First-principles data

- amorphous Ni56Mo21Si23: DFT-r2SCAN (remark: a learned potential made the glass; this method failed its lab check) total thermal conductivity at 300 K 5.42 W/(m K), electronic thermal conductivity at 300 K 4.65 W/(m K), vibrational thermal conductivity at 300 K 0.77 W/(m K)
- Al3Ir2Sr (Cmcm): DFT-r2SCAN states at the Fermi level per eV per atom of its element (Sr 4d) 0.43, states at the Fermi level per eV per atom of its element (Ir 5d) 0.37, states at the Fermi level per eV per atom of its element (Al 3p) 0.26
- CoKO2 (P4/nmm), +2% biaxial strain in the (001) plane: DFT-HSE06 (remark: not the ground state) theoretical band gap 2.89 eV
- Mg2TeSe (Cm), electrons in the conduction band: HSE06 + spin-orbit coupling Seebeck coefficient at 900 K (doping 1e+18 per cm³) -443 μV/K, Seebeck coefficient at 900 K (doping 1e+19 per cm³) -252 μV/K, Seebeck coefficient at 900 K (doping 1e+20 per cm³) -118 μV/K
- β′-RuNb: DFT-r2SCAN nearest neighbours (Nb–Ru) 2.74 Å
- sodium tetrahydroxoborate (NaB(OH)4) (P21/c): r²SCAN+rVV10 and r²SCAN electron Frohlich coupling 2.56, electron polaron binding 192 meV, electron polaron mass 0.92 m_e, hole Frohlich coupling 9.69, mean longitudinal polar phonon 73 meV
- Cu2SnS3 (010) [Cc] on top of As2Te3 (001) [C2/m]: r²SCAN+rVV10 with HSE06 band edges valence offset (film less substrate) -0.48 eV, conduction offset (film less substrate) -0.54 eV
- C12H18Co3N4O18 (P-1): r²SCAN+U+rVV10 volume 8.9 Å³ per atom
- RbTeF5 (Pnma): DFT-r2SCAN volume 17.8 Å³ per atom [measured: volume = 18.03 Å³/atom (diffraction)]
- YSc2O4 (Cmcm): DFT-r2SCAN electrons per atom (filled shells, Y 4d) 1.3, band centre from the Fermi level (filled shells, Y 4d) -6.74 eV, electrons per atom (filled shells, Sc 3d) 1.4, band centre from the Fermi level (filled shells, Sc 3d) -5.70 eV, electrons per atom (filled shells, O 2p) 5.0, band centre from the Fermi level (filled shells, O 2p) -6.71 eV
- GaLa4TeS2 (P2/m): r²SCAN+rVV10 reflectance (450 nm) 24 %, reflectance (550 nm) 30 %, reflectance (633 nm) 37 %, reflectance (650 nm) 38 %
- Y4C7 (P21/c): DFT-r2SCAN states at the Fermi level 0.005 per eV per atom
- RbO2H2F (P-421m): DFT-r2SCAN volume 13.2 Å³ per atom
- R-3c AlF3(01-12) on Fm-3m Li2S(111): r²SCAN+rVV10 work of separation 0.30 J/m², shortest distance across 1.86 Å, interface dipole -0.13 eV
- 1T-HfS2 (P-3m1), electrons: r²SCAN + spin-orbit coupling (remark: The undoped crystal's own electrons and holes change the coefficient by 10 μV/K or more up to 10¹⁸ per cm³ at 900 K, and the second set's often at heavier doping and lower temperature too. Those values hang on the gap, and on giving electrons and holes the same relaxation time. r2SCAN usually makes a gap too narrow. HSE06 gives these bands a gap of 1.84 eV) Seebeck coefficient at 300 K (doping 1e+18 per cm³) -602 μV/K, Seebeck coefficient at 300 K (doping 1e+19 per cm³) -405 μV/K, Seebeck coefficient at 300 K (doping 1e+20 per cm³) -217 μV/K, Seebeck coefficient at 300 K (doping 1e+21 per cm³) -84 μV/K
- HfNa8Sb4 (Fd-3m): r²SCAN+rVV10 energy above hull 0.0 meV/atom, cohesive energy 2.66 eV/atom, density 3.57 g/cm³, formation energy with spin-orbit coupling -0.586 eV/atom
- PdCoFe2 (I4/mmm), on the lattice of Fe2CoNi: WC net magnetic moment 1.55 μB per atom
- Si (100) [Fd-3m] on top of FeS2 (100) [Pa-3]: r²SCAN+rVV10 with HSE06 band edges valence offset (film less substrate) 1.20 eV, conduction offset (film less substrate) 0.07 eV
- ZnSc6Se3S2 (C2/m): DFT-r2SCAN permittivity at 633 nm (ε1) -2.4, permittivity at 633 nm (ε2) 9.7
- TiMoSe2Te2 (P3m1), +0.8% biaxial strain in the (0001) plane: DFT-r2SCAN (remark: doubtful: the average over energy may be far from the value at the Fermi level itself, and can even change the other way) density of states within about 0.2 eV of the Fermi level 0.253 states/eV per atom
- F-43m CuBr(110) on P-4m2 InGaP2(100) [zincblende (110)]: r²SCAN+rVV10 work of separation 1.10 J/m², shortest distance across 2.17 Å, interface dipole 0.19 eV
- GaCu2Sc3 (F-43m): DFT-r2SCAN formation energy -0.33 eV per atom
- LiTaTe2 (P63/mmc): MN12-SX theoretical smallest direct gap 1.309 eV
- Bi2Ag2CaBa (P-3m1): r²SCAN+rVV10 reflectance (450 nm) 49 %, reflectance (550 nm) 52 %, reflectance (633 nm) 49 %, reflectance (650 nm) 48 %
- Ga2Ni2Ge (P-3m1): DFT-r2SCAN quadrupole coupling size (Ga) 24.1 MHz, highest NQR line (Ga) 12.0 MHz, field gradient Vzz (Ge) 14.3 ×10²¹ V/m², field gradient's asymmetry (Ge) 0.00, quadrupole coupling size (Ge) 67.8 MHz, highest NQR line (Ge) 11.3 MHz
- Zr3PdSi3 (C2/m): DFT-r2SCAN mean distance from the Pd site to its 4 nearest neighbours 2.445 Å
- AlGa3Sr3 (C2/m): DFT-r2SCAN colour CIELAB (L*) 76, colour CIELAB (a*) 1, colour CIELAB (b*) -3, colour CIELAB (C*) 3
- CsCl-type ZnTb: DFT-r2SCAN mean Bader basin volume (Tb) 19.6 Å³, mean Bader basin volume (Zn) 25.6 Å³
- Nb2Si (I4/mcm): DFT-r2SCAN interband ε2 (0.5 eV) 75, interband ε2 (0.75 eV) 45, interband ε2 (1 eV) 32, interband ε2 (1.25 eV) 30, interband ε2 (1.5 eV) 27, interband ε2 (2 eV) 27
- Cr2EuAs2 (I4/mmm): DFT-r2SCAN interband ε2 (0.5 eV) 41, interband ε2 (0.75 eV) 26, interband ε2 (1 eV) 18, interband ε2 (1.25 eV) 12, interband ε2 (1.5 eV) 11, interband ε2 (2 eV) 9.2
- AlAgGeO4 (I-4), at 600 K: DFT-r2SCAN frequency below which heat is carried in 100 nm grains (50%) 71 cm-1, frequency below which heat is carried in 100 nm grains (90%) 301 cm-1
- LaAl3C3 (P63/mmc): DFT-r2SCAN net magnetic moment 0.00 μB per atom